Calculated properties

crystal  symmetry  system  functional  remark  highest phonon wavenumber at q = 0 (without LO–TO splitting) [cm^-1]  experiment
hcp technetium  -  -  PET-OMAD-S (machine-learned potential)  without LO-TO splitting  192  -
anatase TiO2  I41/amd  at 4.5 GPa  PET-OMAD-S (machine-learned potential)  without LO-TO splitting  630  TiO2 (anatase, I41/amd) at ambient pressure: highest zone-centre phonon = 639 cm⁻¹ (powder, Raman)
AgCuSn$_{2}$  #164  -  DFT (PBEsol)  without LO-TO splitting  204  -
yavapaiite-type BaHf(PO$_{4}$)$_{2}$  -  -  DFT (r2SCAN)  without LO-TO splitting  1197  -
Rb$_{2}$AuBi  #63  -  r2SCAN+rVV10  without LO-TO splitting  151  -
Li$_{2}$Sn$_{2}$Te$_{3}$  #166  -  DFT (r2SCAN)  without LO-TO splitting  287  -
KTcS$_{4}$  #88  -  DFT (PBEsol)  without LO-TO splitting  507  -
ScAlN2  R-3m  +3.38% shear strain between [0001] and [11-20]  DFT (PBEsol)  without LO-TO splitting  686  -
fluorite-type niobium dihydride  #225  +2.4% [001] uniaxial strain  DFT (r2SCAN)  without LO-TO splitting  1282  -
Ba$_{2}$ZnF$_{6}$  #139  -  DFT (r2SCAN)  without LO-TO splitting  474  -
B1 potassium fluoride  -  -  DFT (PBEsol)  without LO-TO splitting  183  highest zone-centre phonon = 185.8 cm⁻¹
NaGeP  #160  -  r2SCAN+rVV10  without LO-TO splitting  372  -